DFT results

1. NiSe5 (Cmmm): hybrid DFT (HSE06) calculated band-gap energy 0.00 eV
2. CrPd₁₂Sn₃ (P4/mmm): DFT (r2SCAN) calculated band-gap energy 0.00 eV
3. B₄CrTh (Pbam): DFT (r2SCAN) calculated band-gap energy 0.00 eV
4. Sr3Al4 (Immm): DFT (r2SCAN) calculated band-gap energy 0.00 eV
5. KCdPS4 (I-4): hybrid DFT (HSE06) calculated band-gap energy 3.85 eV
6. BaO₄Sn₃ (P6̄2c): DFT (r2SCAN) calculated band-gap energy 2.18 eV
7. TiSSe (I212121), +2% uniaxial strain along [010]: DFT (PBEsol) calculated band-gap energy 0.99 eV
8. beta-gallium(III) oxide (C2/m), biaxial ε_∥ = +2.4%, (100) plane: optB86b-vdW calculated band-gap energy 2.22 eV [measured: unstrained Ga2O3 (monoclinic, C2/m): band gap 4.9 eV]
9. Cl₆CrRbV (P3̄1c): M05-2X calculated band-gap energy 5.53 eV
10. Cu₂HfMnS₄ (Fmm2): PBEsol+U calculated band-gap energy 2.00 eV
11. Cs₂HgInKS₃Te (P2₁/c): hybrid DFT (HSE06) calculated band-gap energy 2.46 eV
12. Cl₆SnZr (R3̄): hybrid DFT (HSE06) calculated band-gap energy 3.09 eV
13. CuHfRbSe₃ (P2₁/m): hybrid DFT (HSE06) calculated band-gap energy 1.16 eV [measured: CuHfRbSe3 (Cmcm): band gap 1.2 eV (powder, diffuse reflectance)]
14. ordered In₀.₂Al₀.₈As₀.₈Sb₀.₂ (R3m), biaxial ε_∥ = -1%, (0001) plane: SCAN calculated band-gap energy 0.93 eV
15. AsNb₃Si₅ (C2): hybrid DFT (HSE06) calculated band-gap energy 0.00 eV
16. Cr₂K₂O₈Sr (R3̄m): GW (G₀W₀@r²SCAN) calculated band-gap energy 5.49 eV
17. H₂O₂Zn₂ (Cmc2₁): an optimally tuned hybrid with spin-orbit coupling calculated band-gap energy 4.81 eV
18. trinickel silicide (Fm3̄m), in the unit cell of Mn₃Si: hybrid DFT (HSE06) calculated band-gap energy 0.00 eV [measured: unstrained Ni3Si (Pm-3m): band gap 0 eV (metallic, no gap)]
19. Ge₂La₂OY₂ (I4/mmm): DFT (PBEsol) calculated band-gap energy 0.00 eV
20. S₁₆ScW₇ (P6̄m2): HSE06+D3 calculated band-gap energy 0.00 eV
21. LaS₆Yb₃ (P2₁/m): r²SCAN+rVV10 calculated band-gap energy 0.00 eV
22. caesium oxide (Fm3̄m): hybrid DFT (HSE06) calculated band-gap energy 2.82 eV [measured: Cs2O (R-3m): band gap 2.0 eV (n-type)]
23. germanium disulfide (P3₁21), biaxial ε_∥ = +1.5%, (0001) plane: DFT (PBEsol) calculated band-gap energy 1.77 eV [measured: unstrained GeS2 (phase not stated): band gap 3.4 eV]
24. Cs2PaI2Cl4 (I4/mmm): hybrid DFT (HSE06) calculated band-gap energy 3.29 eV
25. ordered Hf₀.₅Zr₁.₅Zn (P4mm): mBEEF calculated band-gap energy 0.00 eV
26. Ba₃Ca₂Ge₂N₆ (C2/m): hybrid DFT (HSE06) calculated band-gap energy 2.86 eV
27. Bi₂CoCuO₆ (I4/m): r²SCAN+U+rVV10 calculated band-gap energy 0.50 eV
28. As₃S₃SeSi₃W₂ (R3): hybrid DFT (HSE06) calculated band-gap energy 1.40 eV
29. AgIn(Te₁₋ₓSₓ)₂ (x = 0.375) (I4̄2d), substitutionally disordered alloy: hybrid DFT (HSE06) calculated band-gap energy 0.97 eV
30. Ni3Sn-type InTi₃, biaxial ε_∥ = +1%, (0001) plane: hybrid DFT (HSE06) calculated band-gap energy 0.00 eV
31. Cs2OsI2Cl4 (I4/mmm): hybrid DFT (HSE06) calculated band-gap energy 1.28 eV
32. Na3NdPm2Te6 (C2/m): hybrid DFT (HSE06) (remark: 4f levels left out) calculated band-gap energy 1.71 eV